Crystal & Symmetry & Case & experimental value & Method & Remark & Result \\
\hline
IrSbP & P2$_1$/c & at 600 K & - & DFT-r2SCAN & - & phonon frequency below which 50% of the heat is carried 73 cm-1; phonon frequency below which 90% of the heat is carried 127 cm-1 \\
AgIn(SO$_4$)$_2$ & R$\bar{3}$ & - & - & DFT-r2SCAN & - & bulk elastic modulus 45 GPa \\
filled skutterudite Co$_4$SnSb$_{12}$ & - & - & - & DFT-r2SCAN & - & bulk elastic modulus 91 GPa \\
Ba$_2$Mg$_2$Ga & C2/c & - & - & DFT-r2SCAN & - & bulk elastic modulus 23 GPa \\
AgBSe$_2$ & - & neutral silver-on-selenium antisite (3-fold site) in a sheet, 32-atom cell, from the pure elements & - & DFT-HSE06 & doubtful: it includes the strain energy of another functional's geometry & formation enthalpy 2.71 eV \\
CaLaCo4B4 & P4/mmm & - & - & DFT-r2SCAN & - & interband contribution to ε$_2$ at 3 eV 9.1; interband contribution to ε$_2$ at 5 eV 6.4 \\
rock-salt CdO & - & -4.5% uniaxial strain along [001] & unstrained CdO (Fm-3m): volume 12.94 Å³/atom (diffraction) & SCAN & - & atomic volume 13.0 Å3/atom \\
Ti$_2$MoGe$_2$ & P4/mbm & - & - & DFT-r2SCAN & - & density ρ 7.19 g/cm3; formation energy ΔE$_{cp}$ relative to the most competing phases -17 meV per atom; cohesive energy (E$_{coh}$) 5.14 eV per atom; density of states at the Fermi level 0.32 per eV per atom \\